Q: What does r2SCAN+U shifted to the HSE06 gap give for triclinic LiCrVP4O14 [P1]?
A: The index of refraction at 54° to the b-axis for a wavelength of 589 nm is 1.76, the index of refraction at 42° to the b-axis for a wavelength of 589 nm is 1.86 and the n(589 nm) at 39° from c is 1.88.

Q: What does r2SCAN shifted to the HSE06 gap give for triclinic Nd2W2O13Te2 [P-1]?
A: The refractive index n at 46° from [100] (λ = 589 nm) is 2.11, the n(589 nm) at 41° from c is 2.15 and the refractive index n at 44° from [100] (λ = 589 nm) is 2.20.

Task: estimate the r2SCAN shifted to the HSE06 gap result for orthorhombic RbH3Se2O6 [P2_12_12_1].
Answer: refractive index na at 589 nm 1.76, refractive index nb at 589 nm 1.69 and index of refraction along c at a wavelength of 589 nm 1.70

Q: What does r2SCAN+rVV10 shifted to the HSE06 gap give for CdSnAsP [I212121]?
A: The refractive index na at 589 nm is 4.10, the refractive index nb at 589 nm is 4.05 and the index of refraction along c at a wavelength of 589 nm is 4.16.

Q: What does r2SCAN shifted to the HSE06 gap give for Li4SrP2 [R-3m]?
A: The index of refraction at 589 nm for light polarized perpendicular to the c-axis is 2.85 and the index of refraction along c at a wavelength of 589 nm is 3.12.

Q: What does r2SCAN+rVV10 shifted to the HSE06 gap give for Rb2Tl3GaBr6 [C2/m]?
A: The n(589 nm) nearly ⊥ ab is 2.09, the refractive index nb at 589 nm is 2.10 and the refractive index n at 5° from [100] (λ = 589 nm) is 2.11.

Q: What does r2SCAN+rVV10 shifted to the HSE06 gap give for monoclinic C9H9ClO3 [P2_1]?
A: The refractive index nb at 589 nm is 1.58, the refractive index n at 30° from [100] (λ = 589 nm) is 1.77 and the n(589 nm) at 45° from c is 1.86.

Task: estimate the r2SCAN+rVV10 shifted to the HSE06 gap result for C6H11BrN2O [P-1].
Answer: refractive index n at 10° from [100] (λ = 589 nm) 1.59, index of refraction at 43° to the b-axis for a wavelength of 589 nm 1.82 and n(589 nm) at 24° from c 1.96

Task: estimate the r2SCAN shifted to the HSE06 gap result for tetragonal lanthanum oxyselenide (La2O2Se) [I4/mmm].
Answer: index of refraction at 589 nm for light polarized perpendicular to the c-axis 2.45 and index of refraction along c at a wavelength of 589 nm 2.32

Task: estimate the r2SCAN shifted to the HSE06 gap result for monoclinic Pd3Mg2O8 [C2/m].
Answer: refractive index na at 589 nm 2.57, refractive index nb at 589 nm 2.75 and n(589 nm, E ⊥ ab) 2.84

Task: estimate the r2SCAN+U shifted to the HSE06 gap result for monoclinic VZrCa2O6 [C2/m].
Answer: index of refraction at 23° to the b-axis for a wavelength of 589 nm 2.14, n(589 nm) at 31° from c 2.15 and refractive index n at 56° from [100] (λ = 589 nm) 2.24

Task: estimate the r2SCAN+rVV10 shifted to the HSE06 gap result for monoclinic C7H5CuN6S [P2_1/c].
Answer: n(589 nm) at 43° from c 1.68, refractive index nb at 589 nm 2.31 and refractive index n at 30° from [100] (λ = 589 nm) 2.39

Q: What does r2SCAN+U shifted to the HSE06 gap give for tetragonal TaMnRa2O6 [I4/mmm]?
A: The index of refraction at 589 nm for light polarized perpendicular to the c-axis is 2.28 and the index of refraction along c at a wavelength of 589 nm is 2.10.

Task: estimate the r2SCAN+rVV10 shifted to the HSE06 gap result for orthorhombic CuLaBaS3 [Cmcm].
Answer: refractive index na at 589 nm 2.59, refractive index nb at 589 nm 2.49 and index of refraction along c at a wavelength of 589 nm 2.58

In experiments on CdSe (P63mc), the refractive index is 2.6448 (at 800 nm, in the basal plane, 295 K, minimum deviation) and the refractive index is 2.56 (single crystal, at 1060 nm, along c, 293 K).
Q: What does r2SCAN+rVV10 shifted to the HSE06 gap give for wurtzite cadmium selenide [P6_3mc]?
A: The index of refraction at 589 nm for light polarized perpendicular to the c-axis is 2.66 and the index of refraction along c at a wavelength of 589 nm is 2.69.

Task: estimate the r2SCAN shifted to the HSE06 gap result for LiMg4V3O12 [I-42d].
Answer: index of refraction at 589 nm for light polarized perpendicular to the c-axis 2.04 and index of refraction along c at a wavelength of 589 nm 1.96

Q: What does r2SCAN+rVV10 shifted to the HSE06 gap give for Ca2PbSnTe4 [P4/mmm]?
A: The index of refraction at 589 nm for light polarized perpendicular to the c-axis is 3.99 and the index of refraction along c at a wavelength of 589 nm is 5.48.

Q: What does r2SCAN+U shifted to the HSE06 gap give for MgCo3FeO8 [C2/m]?
A: The n(589 nm, E ⊥ ab) is 2.26, the refractive index na at 589 nm is 2.86 and the refractive index nb at 589 nm is 2.91.

Task: estimate the r2SCAN shifted to the HSE06 gap result for FrTa(AsO4)2 [C2/m].
Answer: refractive index nb at 589 nm 1.73, refractive index na at 589 nm 1.74 and n(589 nm, E ⊥ ab) 1.76

Q: What does r2SCAN+rVV10 shifted to the HSE06 gap give for orthorhombic TaK3Se4 [Pnma]?
A: The refractive index na at 589 nm is 2.29, the refractive index nb at 589 nm is 2.32 and the index of refraction along c at a wavelength of 589 nm is 2.28.

Q: What does r2SCAN+rVV10 shifted to the HSE06 gap give for triclinic C19H15N2P [P-1]?
A: The refractive index n at 25° from [100] (λ = 589 nm) is 1.79, the n(589 nm) at 46° from c is 1.93 and the index of refraction at 49° to the b-axis for a wavelength of 589 nm is 1.99.

Q: What does r2SCAN+rVV10 shifted to the HSE06 gap give for orthorhombic MgTmRbTe3 [Cmcm]?
A: The refractive index na at 589 nm is 2.77, the refractive index nb at 589 nm is 2.52 and the index of refraction along c at a wavelength of 589 nm is 2.69.

Q: What does r2SCAN shifted to the HSE06 gap give for orthorhombic CaGe2S4 [Pnma]?
A: The refractive index na at 589 nm is 2.66, the refractive index nb at 589 nm is 2.71 and the index of refraction along c at a wavelength of 589 nm is 2.81.

Q: What does r2SCAN+rVV10 shifted to the HSE06 gap give for rhombohedral InGdBa3S6 [R-3c]?
A: The index of refraction at 589 nm for light polarized perpendicular to the c-axis is 2.42 and the index of refraction along c at a wavelength of 589 nm is 2.53.